According to r2SCAN+U, Cu2Mg3Co5O10 (P-1) has a volume of 9.6 Å³/atom.

According to LDA, B1 strontium sulphide (under biaxial strain of +2.4% in the (001) plane) has a volume of 26.9 Å³/atom. When unstrained SrS (Fm-3m) is measured, the volume is 27.14 Å³/atom (diffraction).

At the r2SCAN+rVV10 level, strontium metavanadate (SrV2O6) (Cmc21) (treated as non-magnetic) shows a volume of 12.2 Å³/atom. As measured, SrV2O6 (Pnma) has a volume of 12.49 Å³/atom (diffraction).

At the PBEsol level, hcp Ca (P63/mmc) (started as hcp) shows a volume of 40.8 Å³/atom. In experiments on Ca (Fm-3m), the volume is 43.93 Å³/atom (298 K, diffraction).